Computed values

MACE-MPA-0 (machine-learned potential) gives Hf4C3O in Cmmm a formation energy of -1.5 eV/atom.

r2SCAN+U gives orthorhombic Cr5O18Sr9 in Cmc21, orthorhombic a formation energy of -2.8 eV/atom.

DFT-r2SCAN gives BaIr4B4 in P42/n a formation energy of -0.4 eV/atom.

HSE06+D3 gives Bi2GeTe4 in R-3m a formation energy of -0.2 eV/atom. Experiment gives it a formation enthalpy of -114 kJ/mol, or -0.169 eV/atom.

vdW-DF-cx predicts that C15 LaPt2 has a formation energy of -1.1 eV/atom.

r2SCAN+rVV10 gives cubic FH4N in P-43m, cubic a formation energy of -1.0 eV/atom. Experiment gives FH4N (solid, P63mc) a formation enthalpy of -464 kJ/mol (298 K).

DFT-r2SCAN gives tetragonal As4AuSn5 in I4/mmm, tetragonal a formation energy of -0.1 eV/atom.

DFT-r2SCAN predicts that rhombohedral Ag5Sn in R32, rhombohedral has a formation energy of 0.0 eV/atom.

DFT-r2SCAN gives theta-NTa a formation energy of -1.3 eV/atom. Experimentally, NTa (hexagonal) has a formation enthalpy of -251 kJ/mol (298 K).

r2SCAN+rVV10 predicts that B2 SbTh has a formation energy of -0.9 eV/atom.

DFT-r2SCAN predicts that tetragonal Mg4Y in I4/m, tetragonal has a formation energy of 0.0 eV/atom.

r2SCANh gives fct FePt a formation energy of -0.4 eV/atom. In the lab, it shows a formation enthalpy of -45.9 kJ/mol.

DFT-PBEsol gives monoclinic Bi2Se3 in P21/m, monoclinic a formation energy of -0.4 eV/atom. Experiment gives Bi2Se3 (R-3m) a formation enthalpy of -33.9 kcal/mol (298 K, vapour pressure).

r2SCAN+U+rVV10 gives Rb2TiBr5 in Pmmm a formation energy of -1.7 eV/atom.

DFT (LDA) predicts that monoclinic CaF5Ti in C2/c, monoclinic (remark: doubtful: it includes the strain energy of another functional's geometry) has a formation energy of -3.7 eV/atom.

r2SCANh predicts that tetragonal AlLiO2 in P41212, tetragonal has a formation energy of -3.0 eV/atom. Experiment gives it a formation enthalpy of -1190 kJ/mol (298 K, Kubaschewski's thermochemical tables).